First-principles data

Calculations on a Ti<sub>Ta</sub> center in barium cadmium tantalate (P-3m1) (defect formation energy minimized over growth conditions) with r2SCAN with HSE06 band edges yield a defect formation energy E^f for a mid-gap Fermi level of -0.46 eV. With DFT-r2SCAN, we obtain for SrIn3Ga2 (Immm) a reflectance at a wavelength of 450 nm of 69 %, a reflectance at a wavelength of 550 nm of 67 %, a reflectance at a wavelength of 633 nm of 65 % and a reflectance at a wavelength of 650 nm of 64 %. With r2SCAN+rVV10, we obtain for TlScCl<sub>4</sub> (P2/c) a theoretical minimum direct band gap with spin-orbit coupling of 3.58 eV. With DFT-r2SCAN, we obtain for MgZr<sub>5</sub>In<sub>3</sub> (P6<sub>3</sub>/mcm) a magnetization M of 0.0 μB per atom. With DFT-r2SCAN, we obtain for AcMgTcO<sub>6</sub> (P312) a volume of 14 Å³/atom. When SmRuGe (Pnma) is measured, the volume is 19.11 Å³/atom (diffraction). Calculations on SmRuGe (P4/nmm) with CHGNet 0.3.0 (machine-learned potential) yield a volume of 21 Å³/atom. With DFT-r2SCAN, we obtain for a v<sub>W</sub><sup>×</sup> center (next to 4 Ta and 4 W) in TiTaW<sub>2</sub> (F-43m) (32-atom supercell, referenced to the pure elements) a formation enthalpy of 3.7 eV. Calculations on C<sub>15</sub>H<sub>26</sub>Br<sub>2</sub>N<sub>2</sub>Zn (P1) with r2SCAN+rVV10 yield a 45 component of the elastic stiffness tensor in Voigt notation of -0.5 GPa, a 46 component of the elastic stiffness tensor in Voigt notation of -0.2 GPa and a 56 component of the elastic stiffness tensor in Voigt notation of 1.2 GPa. With r2SCAN+rVV10, we obtain for amorphous As<sub>15</sub>S<sub>26</sub>Se<sub>26</sub>Te<sub>33</sub> (remark: a learned potential made the glass) a mass density of 4.47 g/cm³. Calculations on K<sub>2</sub>Mo<sub>2</sub>O<sub>5</sub>(SeO<sub>3</sub>)<sub>2</sub> (Pnma) with DFT-r2SCAN yield a formation energy relative to the convex hull of 0.0 meV/atom, an atomization energy per atom of 4.64 eV atom⁻¹ and a ρ of 3.92 g/cm³. Calculations on Rb<sub>4</sub>AuBrCl<sub>2</sub> (I4/mmm) with r2SCAN+rVV10 yield a formation enthalpy of -1.7 eV atom⁻¹. With DFT-r2SCAN, we obtain for CaGa<sub>2</sub>Al (Pnma) a wavelength at the reflectance minimum of 720 nm and a reflectance at the dip of 50 %. Calculations on Sr2ScNbO6 (C2/m) with DFT-r2SCAN yield a theoretical electronic band gap of 3.5 eV.